compound; symmetry; system; method; atomic volume [Å^3/atom]; lab value
La3AgN; Pnma; -; r2SCAN+rVV10; 25.8; -
Ba2YBiO6; R-3; -; r2SCAN; 15.9; Ba2YBiO6 (Fm-3m): volume 15.73 Å³/atom (diffraction)
Zr₂MoGe₂; P4/mbm; -; r2SCAN; 17.9; -
Cs₃NpS₄; Cmmm; -; r2SCAN+rVV10; 34.5; -
ZnS (zinc(II) sulfide); P3m1; biaxially strained by +0.8% in the (0001) plane; r2SCAN; 19.8; unstrained ZnS (P63mc): volume 19.81 Å³/atom (diffraction)
rock-salt calcium telluride; Fm3̄m; -; vdW-DF2; 34.5; volume 31.93 Å³/atom (diffraction)
Cu₃AsSe₄; I4̄2m; -; HSE06; 21.6; -
ordered Ga₀.₂Al₀.₈N; I4̄; -; PBEsol; 10.7; -
Mg₂Ga₂Te₂Se₃; C2/m; -; r2SCAN+D3(BJ); 25.3; -
Y₆IrSe₃S₂; C2/m; -; r2SCAN; 23.3; -
C₁₂H₉ClN₂O; P1̄; -; r2SCAN+rVV10; 10.0; -
SO₂ (sulfur(IV) oxide); Aea2; at 1 gigapascals; r2SCAN+D4; 15.8; SO2 (Aea2) at ambient pressure: volume 18.45 Å³/atom (143 K, diffraction)